DFT results

In the lab, SnSe2 (P-3m1) shows a thermal conductivity of 0.9 W/(m K) (single crystal, along c, 300 K, laser flash). Calculations on CdI2-type SnSe2 (temperature: 300) with r2SCAN+rVV10 yield a lattice thermal conductivity along the c axis at 300 K (BTE, r2SCAN) of 1.52 W/(m K).

With r2SCAN+rVV10, we obtain for LaI2Br [Cmc2_1, #36] (temperature: 300) a lattice thermal conductivity along the c axis at 300 K (BTE, r2SCAN) of 1.18 W/(m K).

With DFT-r2SCAN, we obtain for Li6MgCl8 (lithium magnesium chloride) [P-42m, #111] (temperature: 300) a lattice thermal conductivity along the c axis at 300 K (BTE, r2SCAN) of 3.46 W/(m K).

With DFT-r2SCAN, we obtain for Sc2SeS2 [Fddd, #70] (temperature: 300) a lattice thermal conductivity along the c axis at 300 K (BTE, r2SCAN) of 4.79 W/(m K).